r2SCAN run on Fr2K2OBr2 in I4/mmm, constrained to the Fr2K2OI2 lattice (remark: without LO-TO splitting) finished: highest zone-center phonon frequency = 272 cm-1
r2SCAN run on NaBa2AgO4 in P4/mmm finished: highest phonon frequency = 598 cm-1, highest longitudinal phonon frequency at gamma = 596 cm-1, mean phonon frequency = 245 cm-1, Debye temperature of the mean phonon frequency = 471 K, widest phonon gap = 48 cm-1, zero point energy = 45.6 meV/atom
r2SCAN run on magnesium vanadium oxide MgV6O15 in Cm finished: volume = 11.7 Å³/atom
r2SCAN+U run on zinc manganese vanadium oxide Zn2MnV3O8 in C2/m finished: density = 5.18 g/cm³
r2SCAN run on Fe5Pt in Cmmm, (110) surface finished: surface energy = 2.45 J/m2
HISS run on inverse spinel MgGa2O4 in Imma finished: calculated band gap by HISS = 5.74 eV, calculated excess of the least direct gap over the band gap by HISS = 0.00 eV
r2SCAN run on intermetallic SrIn3Al in I4mm finished: shear modulus = 17.8 GPa, Young's modulus = 47.2 GPa, Poisson ratio = 0.33, density = 5.61 g/cm³, hydrostatic bulk modulus = 45.4 GPa, universal anisotropy index = 1.2
r2SCAN run on β-NaFeO2-type ZnGeN2 finished: quadrupole coupling size (Ge) = 4.25 MHz, highest NQR line (Ge) = 0.665 MHz
r2SCAN run on CoNi3Ge4 in Pm finished: interband ε2 (3 eV) = 16, interband ε2 (5 eV) = 14
r2SCAN run on Cu6GaO8Br in Fm-3m finished: energy above hull = 0.0 meV/atom, cohesive energy = 4.07 eV/atom, density = 6.01 g/cm³
r2SCAN run on holmium copper germanide Ho3Cu4Ge4 in Immm finished: volume = 17.2 Å³/atom; vs experiment: volume 17.33 Å³/atom (diffraction)
r2SCAN, at 300 K with vibrations run on CsCl-type NiAl finished: volume at 300 K with vibrations by r2SCAN = 11.89 Å³ per atom; vs experiment: volume 11.96 Å³/atom (diffraction)
r2SCAN run on barium indium silicide Ba5In5Si in P-6m2 finished: resistivity times mean free path along worst axis = 61.1 ×10⁻¹⁶ Ω m²
HSE06 run on Ni5O8 in R-3m finished: calculated least direct gap = 2.26 eV
r2SCAN run on intermetallic SrMg3Zn in P21/m finished: field gradient Vzz (Sr) = -2.87 ×10²¹ V/m², field gradient's asymmetry (Sr) = 0.45, quadrupole coupling size (Sr) = 21.2 MHz, highest NQR line (Sr) = 3.48 MHz, field gradient Vzz (Zn) = -2.92 ×10²¹ V/m², field gradient's asymmetry (Zn) = 0.44
r2SCAN run on Al4CO4 in Cmc21 finished: elastic constant (C11) = 300 GPa, elastic constant (C12) = 99.0 GPa, elastic constant (C13) = 101 GPa, elastic constant (C22) = 180 GPa, elastic constant (C23) = 87.1 GPa, elastic constant (C33) = 218 GPa
r2SCAN+U+rVV10 run on BiCu3O2(SeO3)2Cl francisite finished: electrons per atom (filled shells, Se 4p) = 2.1, band centre from the valence band top (filled shells, Se 4p) = -5.52 eV, electrons per atom (filled shells, Cl 3p) = 5.8, band centre from the valence band top (filled shells, Cl 3p) = -0.68 eV, electrons per atom (filled shells, O 2p) = 4.9, band centre from the valence band top (filled shells, O 2p) = -3.57 eV
r2SCAN with HSE06 band edges run on HfN/H-terminated diamond(111) Schottky junction (remark: this method failed its lab check) finished: electron barrier = 4.26 eV, hole barrier = 1.04 eV
r2SCAN+rVV10 run on strontium yttrium telluride Sr3Y4Te8 in C2/m finished: states at Fermi level with spin-orbit coupling = 0.30 per eV per atom
r2SCAN run on Zr5Si3 on Si(001), with segregated Ga finished: interface energy = 0.85 J/m²
r2SCAN run on cadmium platinum fluoride CdPtF6 in R-3 finished: elastic constant (C15) = -7.5 GPa
MACE-MPA-0 (machine-learned potential) run on tin zinc oxide SnZn4O5 in Immm finished: lowest optical phonon at the zone centre (negative if imaginary) = -226.7 cm⁻¹
HSE06 run on Ni5PTe2 in I4/mmm, constrained to the Ni5AsTe2 lattice finished: calculated band gap = 0.00 eV
r2SCAN+rVV10 run on mercury beryllium telluride HgBeTe2 in I-42d finished: shear modulus = 25 GPa, Young's modulus = 64 GPa
r2SCAN+rVV10 run on BiS2 in C2/m, at 300 K finished: lattice thermal conductivity = 2.3 W/(m K), isotopically pure lattice thermal conductivity = 2.3 W/(m K), lattice thermal conductivity in 100 nm grains = 1.8 W/(m K), lattice thermal diffusivity = 1.6 mm²/s, isochoric heat capacity = 1.45 MJ/(m³ K), heat capacity weighted anharmonic linewidth percent of frequency = 4.2
r2SCAN run on Cu3NbSe3Te in R3m (remark: without LO-TO splitting) finished: highest zone-center phonon frequency = 313 cm-1
r2SCAN run on intermetallic HfPd12Cu6 in R-3 finished: states at the Fermi level = 0.41 per eV per atom
r2SCAN run on intermetallic Ca2Ir in I4/mcm (remark: metallic, and in good metals electrons carry most of the heat) finished: bulk over shear modulus = 2.08, longitudinal sound speed = 3.92 km/s, transverse sound speed = 2.12 km/s, mean sound speed = 2.36 km/s, Debye temperature = 240 K, minimum lattice thermal conductivity = 0.53 W/(m K)
r2SCAN+rVV10 with HSE06 band edges run on PtSe2 on InSe finished: electron barrier from the lower sheet into the upper = -0.0417 eV
r2SCAN+rVV10 shifted to the HSE06 gap run on Tl(HF)2(AsF6)F2 in P21/c finished: refractive index at 589 nm (perpendicular to the ab plane) = 1.52, refractive index at 589 nm (along b) = 1.52, refractive index at 589 nm (along a) = 1.55
r2SCAN run on CuS2O7 in P-1 finished: energy above hull = 0.0 meV/atom, cohesive energy = 4.18 eV/atom, density = 2.91 g/cm³
r2SCAN run on α-Cu3V2O8 (remark: without LO-TO splitting) finished: highest zone-center phonon frequency = 901 cm-1